* K2NiF4-type distrontium ruthenate: r²SCAN volume 13.7 Å³/atom; vs measured: volume 13.60 Å³/atom (diffraction)
* Co2PtNiAl2 in #99: HSE (remark: doubtful: the cell isn't fully relaxed) volume 12.4 Å³/atom
* Au2Se in #129, at 300 K: r²SCAN+rVV10 median speed (heat carriers along the worst direction) 0.92 km/s, median lifetime (heat carriers along the worst direction) 27 ps
* Zr6O in #163: r²SCAN shear modulus 46 GPa, Young's modulus 123 GPa